compound & space group & system & functional & remark & result & experimental value \\
\hline
rhombohedral La$_{4}$Cu$_{3}$ReO$_{12}$ & R3m, rhombohedral & - & r²SCAN & the magnetic order is undecided & maximum atomic magnetic moment μ$_{max}$ 0.42 μB; J$_{s}$ 0.08 T; E(lowest non-FM order) − E(FM) 0.0 meV per magnetic atom & - \\
tetragonal LaCo$_{2}$As$_{2}$ & I4/mmm, tetragonal & - & r²SCAN & - & volume 17.3 Å^3/atom & volume = 17.21 Å³/atom (298 K, diffraction) \\
URb2S4 & I4/mmm, no. 139 & - & r2SCAN+rVV10 & - & net magnetization 0.00 Bohr magnetons per atom & - \\
tetragonal CdZnSe$_{2}$ & P$\bar{4}$m2, tetragonal & - & PBEsol & - & volume 25.2 Å^3/atom & - \\
Pb2ZrTiO6 & P4/mmm & - & rSCAN & - & calculated band gap E$_{g}$ 2.66 eV & - \\
rhombohedral barium hexafluorosilicate (BaSiF$_{6}$) & R$\bar{3}$, rhombohedral & - & r2SCAN+rVV10 & - & net magnetization 0.00 Bohr magnetons per atom & - \\
delafossite copper tantalum nitride & - & - & r2SCAN+rVV10 & - & volume 12.3 Å^3/atom & volume = 12.38 Å³/atom (293 K, diffraction) \\
tetragonal Hf$_{2}$Ga & I4/mcm, tetragonal & - & r²SCAN & - & volume 19.6 Å^3/atom & volume = 19.74 Å³/atom (diffraction) \\
triclinic CsZrIBr$_{6}$ & P$\bar{1}$, triclinic & - & r2SCAN+rVV10 & - & mass density 4.34 g/cc; formation energy ΔE$_{cp}$ relative to the most competing phases 61 meV per atom; cohesive energy (E$_{coh}$) 3.26 eV per atom & - \\
hexagonal Ba$_{3}$Ti$_{3}$O$_{6}$(BO$_{3}$)$_{2}$ & P$\bar{6}$2m, hexagonal & - & the RPA on formation and cohesion (on PBEsol's orbitals) & - & cohesive energy in the random-phase approximation 6.05 eV per atom & - \\
triclinic LiHg$_{2}$TiF$_{6}$ & P$\bar{1}$, triclinic & - & r2SCAN+U & - & mass density 5.43 g/cc; formation energy ΔE$_{cp}$ relative to the most competing phases 21 meV per atom & - \\
trigonal GaAl$_{2}$P$_{2}$As & P3m1, trigonal & - & HSE06 & - & calculated band gap E$_{g}$ 1.86 eV & - \\
tetragonal UGeP & P4/nmm, tetragonal & - & r²SCAN & the crystal is unstable & negative of the reaction energy with ice 3.57 eV per molecule & - \\
trigonal Li$_{3}$Cd$_{2}$InS$_{4}$ & P$\bar{3}$m1, trigonal & - & HSE06 & - & calculated smallest direct gap 2.06 eV; mass density 3.85 g/cc; formation energy ΔE$_{cp}$ relative to the most competing phases 130 meV per atom & - \\
cubic palladium(II) selenide (PdSe) & F$\bar{4}$3m, cubic & - & PBEsol & - & formation energy from the elements -0.07 eV per atom & - \\
cubic Cr$_{2}$RuGe & F$\bar{4}$3m, cubic & - & r²SCAN & - & formation energy from the elements -0.09 eV per atom & - \\
rhombohedral EuNbN$_{2}$ & R$\bar{3}$m, rhombohedral & - & PBEsol, fully quasi-harmonic & - & full-QHA α$_{V}$/3 at 300 K (PBEsol) 8.9 10⁻⁶/K & - \\
trigonal Ba$_{3}$Ga$_{4}$Ge$_{2}$H$_{4}$ & P3m1, trigonal & - & HSE06 & - & calculated band gap E$_{g}$ 0.00 eV & - \\
tetragonal HfZrTi$_{2}$N$_{4}$ & I$\bar{4}$m2, tetragonal & - & PET-MAD-S 1.6 (machine-learned potential) & - & volume 10.8 Å^3/atom & - \\
tetragonal ScGaN$_{2}$ & P$\bar{4}$m2, tetragonal & - & HSEsol & - & calculated band gap E$_{g}$ 3.12 eV & - \\
NbCu3 & Pm-3m & - & PBEsol & - & formation energy from the elements 0.36 eV per atom & - \\
hexagonal Tm$_{3}$Pt$_{5}$Al & P$\bar{6}$2m, hexagonal & - & PBE & - & formation energy from the elements -1.22 eV per atom & - \\
tetragonal NbRuRhAl & P4mm, tetragonal & - & PBEsol & - & density of states within about 0.2 eV of the Fermi energy 0.638 states/eV per atom; mean magnitude of the group velocity on the Fermi surface 4.139 10⁵ m/s; polycrystalline shear modulus in the Voigt-Reuss-Hill approximation 93.32 GPa; aggregate Young's modulus Y (VRH) 246.5 GPa; elastic constant C$_{11}$ 337.7 GPa; elastic constant C$_{12}$ 152.8 GPa & - \\
hexagonal YbBeSi & P6$_{3}$/mmc, hexagonal & - & r²SCAN & - & formation energy from the elements -0.53 eV per atom & - \\
tetragonal Ga$_{2}$AsBi & P$\bar{4}$m2, tetragonal & P = 1.5 GPa & optB86b-vdW & - & volume 22.2 Å^3/atom & - \\
rutile germanium dioxide & - & (001) in-plane biaxial strain of +1.5%, no out-of-plane cell relaxation & HSE06@PBE & - & calculated lowest direct band-gap energy E$_{dir}$ 3.088 eV & unstrained GeO2 (rutile, P42/mnm): band gap = 4.68 eV (10 K, optical absorption) \\
PrNiH3 & Cmcm & (131) surface & r²SCAN & - & specific surface energy 0.91 J/m2 & - \\
orthorhombic Th$_{3}$NiRu$_{2}$ & Cmcm, orthorhombic & - & r²SCAN & - & volume 22.2 Å^3/atom & - \\
orthorhombic dichlorine tetroxide (Cl$_{2}$O$_{4}$) & P2$_{1}$2$_{1}$2$_{1}$, orthorhombic & - & HSE06+D3 & - & net magnetization 0.00 Bohr magnetons per atom & - \\
zincblende aluminum phosphide & F$\bar{4}$3m, cubic & biaxial ε$_{∥}$ = -1%, (001) plane & PET-MAD-S 1.6 (machine-learned potential) & - & average lattice thermal conductivity at 300 K 118.5 W m-1 K-1; in-plane (⊥ c) lattice thermal conductivity at 300 K 115.7 W m-1 K-1; c-axis phonon thermal conductivity κ$_{ph}$ at T = 300 K 123.9 W m-1 K-1; Tr(κ$_{L}$)/3 at 300 K with zero isotopic mass variance 118.5 W m-1 K-1 & unstrained AlP (F-43m): thermal conductivity = 0.9 W/(cm K) (300 K); unstrained AlP (cubic, F-43m): thermal conductivity = 92 W/(m K); unstrained AlP (zincblende, F-43m): thermal conductivity = 0.9 W/(cm K) \\
orthorhombic LaReRh$_{2}$Si$_{2}$ & Cmmm, orthorhombic & - & r²SCAN & - & mass density 9.63 g/cc; formation energy ΔE$_{cp}$ relative to the most competing phases 178 meV per atom; cohesive energy (E$_{coh}$) 6.05 eV per atom; DOS at the Fermi level 0.53 per eV per atom & - \\
antifluorite lithium selenide & Fm$\bar{3}$m, cubic & - & GLLB-SC & - & effective mass of electrons 0.39 m₀ & - \\